First-principles data

r2SCAN with HSE06 band edges gives N incorporated on the O sublattice in Ba2ZnO3 (space group C2/c, #15) (at (0, 0.41, 0.25) on a 4e lattice site) a zero-phonon line energy E_ZPL for capture of an electron by the defect with charge 0 of 2.32 eV, a lattice reorganization energy λ (e⁻ capture, initial q = 0) of 0.70 eV, an avg. phonon energy (e⁻ capture at q = 0) of 45 meV, a lower limit of the Huang-Rhys parameter for electron capture at q = 0 of 15.5, a classical nonradiative multiphonon (NMP) barrier for electron capture in charge state 0 of 0.95 eV and a photoluminescence peak energy for radiative recombination of a conduction-band electron with the defect in charge state 0 of 1.63 eV.
r²SCAN predicts that RaLuF5 (space group C2/c) has an energy separation between the two highest valence bands of 0.00 eV.
GGA-PBEsol gives Mg2Hg2ZnTe5 (space group R3m) a bulk modulus B of 40 GPa.
r²SCAN gives CaYPd8B2 (space group P6/mmm, #191) an absorption cross section per unit volume of a small sphere in water from 400 to 700 nm of 18 μm²/μm³ and an absorption cross section per unit volume of a small sphere in water from 700 to 1350 nm of 4.6 μm²/μm³.
HSE predicts that Ba3Mo2O9 (space group R-3c, #167) has an optical permittivity ε_opt of 3.87, a lowest Γ-point optical vibrational wavenumber of 51 cm^-1 and a maximum phonon frequency ω_max at Γ (with NAC) of 877 cm^-1.
r2SCAN+rVV10 gives KBeSnCl5 (space group C2/c, #15) an average Bader volume of K of 22.5 Å3, an average Bader volume of Be of 1.9 Å3, an average Bader volume of Sn of 22.4 Å3 and an average Bader volume of Cl of 34.1 Å3.
r²SCAN predicts that Ti5P3O (space group P63/mcm, #193) has a nearest-neighbour Ti–O distance of 2.17 Å and a nearest-neighbour Ti–P distance of 2.50 Å.
GGA-PBEsol gives YSc2Pt6Pd3 (space group C2/m, #12) a computed band gap Eg of 0.0 eV.
r2SCAN+rVV10 predicts that Ni2Bi (space group I4/mmm, #139) has a magnetic moment of 0.0 μ_B/atom.
PET-MAD-S 1.6 (machine-learned potential) gives Na2CdSnCl6 (space group R3, #146) a volume per atom of 26 Å³/atom.
r²SCAN predicts that LiCa2Pt4Ge3 (space group P-4m2, #115) has a 3d-projected local density of states at the Fermi level per eV per calcium atom of 0.31, a 5d-projected local density of states at the Fermi level per eV per platinum atom of 0.48, a 4s-projected local density of states at the Fermi level per eV per germanium atom of 0.039 and a 4p-projected local density of states at the Fermi level per eV per germanium atom of 0.61.
LDA predicts that Cd2ZnSeTe2 (space group I-4m2, #119) (remark: without LO-TO splitting) has an ω_max(Γ) of 191 cm^-1.
HSE gives B2PAs (space group R3m, #160) (biaxially strained by +2.4% in the (10-10) plane, cell otherwise fixed) a computed smallest valence-to-conduction band gap at the same k-point of 3.446 eV and a hole effective mass (harmonic mean over directions) of 0.254 m0.
HSE gives YMn3Al9 (space group C2/m) a computed band gap Eg of 0.0 eV.
r²SCAN predicts that CaHfSi2O7 (space group C2, #5) (T = 300 K) has a lattice thermal conductivity along the a axis of 2.9 W/m·K, a lattice thermal conductivity along the b axis of 2.4 W/m·K and a lattice thermal conductivity along the c axis of 3.6 W/m·K.
r2SCAN+rVV10 gives C32H32N2O4Zn (space group C2, #5) a Zn quadrupolar coupling constant CQ (absolute value) of 16.8 MHz and a highest NQR transition frequency for Zn of 4.55 MHz.
HSE predicts that PbErCuSe3 (space group Pnma, #62) (remark: 4f levels left out) has a computed band gap Eg of 2.0 eV.
As measured, Sr3Ru2O7 (I4/mmm) has a volume of 12.96 Å³/atom (diffraction). r²SCAN gives bilayer strontium ruthenate (space group I4/mmm, #139) a volume per atom of 13 Å³/atom.
r2SCAN+rVV10 predicts that Ba2AuP (space group R3m, #160) has a hull distance of 102 meV/atom, a cohesive energy (E_coh) of 3.95 eV/atom, a ρ_calc of 5.81 g/cc and a formation energy with SOC of -0.965 eV/atom.
r²SCAN gives Lu2MnS4 thiospinel an rms vibrational amplitude of lutetium along a single axis at T = 298 K of 0.092 Å, an rms vibrational amplitude of manganese along a single axis at T = 298 K of 0.099 Å and an rms vibrational amplitude of sulfur along a single axis at T = 298 K of 0.093 Å.
r²SCAN gives Al2GeO5 (space group Pnnm) a computed band gap Eg of 4.5 eV.
HSE predicts that BaLu2Se4 (space group Pnma, #62) has a computed min. direct gap of 2.08 eV, a computed energy gap including spin-orbit interaction of 1.96 eV and a computed smallest same-k valence-to-conduction gap with SOC of 1.96 eV.
r²SCAN predicts that the interface between Ti3Pt and diamond(001) has a specific interfacial energy of 3.15 J m⁻².
r²SCAN gives La6C3F2 (space group C2/m, #12) a formation enthalpy of -1.3 eV/atom.